Computed values

DFT (r2SCAN) run on (001) monoclinic RhPtPd4 surface (C2/m), slab thickness = 8.4 Å finished: mean distance to the nearest neighbour = 2.693 Å, distance between the film's outermost nuclei = 6.604 Å, shortest distance between two atoms = 2.673 Å
r2SCAN+rVV10 run on wolframite-structured MgWO4(010) covered by CuPd(110) finished: spacing = 2.24 Å
r2SCAN+U run on PbFe2(AsO4)2(OH)2 (C2/m) finished: mean electron mass = 17.00 m_e
r2SCAN+SOC run on RbLaNb2O7 (Imma), holes (remark: The holes are so heavy that they may hop rather than move in bands, which the calculation assumes) finished: Seebeck coefficient at 600 K (doping 1e+18 per cm³) = 810 μV/K, Seebeck coefficient at 600 K (doping 1e+19 per cm³) = 612 μV/K, Seebeck coefficient at 600 K (doping 1e+20 per cm³) = 414 μV/K, Seebeck coefficient at 600 K (doping 1e+21 per cm³) = 221 μV/K
DFT (r2SCAN) run on trigonal NbWS2Se2 (P3m1), I substitutional on Se (site 3 of 4), 1/16 substitution (remark: doubtful: it includes the strain energy of another functional's geometry) finished: substitution energy = 0.2 eV
hybrid DFT (HSE06) run on RhInBi (F-43m), (110) surface, 20.5 Å film finished: calculated band gap = 0.0 eV
DFT (r2SCAN) run on Ca2PdAuP2 (P-6m2) finished: mean Bader charge (Ca) = 1.47 e, mean Bader charge (Pd) = -0.60 e, mean Bader charge (Au) = -0.66 e, mean Bader charge (P) = -0.84 e
DFT (r2SCAN) run on cubic PuGeF6 (Fm-3m) finished: energy above hull = 225 meV/atom, cohesive energy = 4.66 eV/atom, density = 4.29 g/cm³, formation energy with spin-orbit coupling = -3.121 eV/atom
PBEsol+D3(BJ) run on Ag, (111) in-plane biaxial strain of +1.5% (remark: doubtful: the k-mesh, or the interpolation on it, may be too coarse) finished: volume = 16 Å³/atom; vs expt.: unstrained Ag (Fm-3m): volume 17.06 Å³/atom (diffraction)
r2SCAN+rVV10 run on C4N5S3 (P-1) finished: shear modulus = 10.2 GPa, Young's modulus = 25.5 GPa, Poisson ratio = 0.24, density = 2.18 g/cm³, hydrostatic bulk modulus = 15.1 GPa, universal anisotropy index = 5.4
DFT (r2SCAN) run on monoclinic Ca4SeS3 (P2/c), T = 300 K finished: frequency below which heat is carried in 100 nm grains (50%) = 94 cm-1, frequency below which heat is carried in 100 nm grains (90%) = 199 cm-1
r2SCAN+rVV10 run on triclinic CoSb2O3Br2 (P-1) (remark: not the ground state) finished: lattice constant a = 5.255 Å, lattice constant b = 7.851 Å, lattice constant c = 7.990 Å, density = 5.249 g/cm³, mean distance to the nearest neighbour = 2.172 Å, mean spacing of the layers = 7.750 Å; vs expt.: a = 5.306, b = 7.812, c = 8.063 Å (single crystal, single-crystal X-ray diffraction, on the paper's own axes)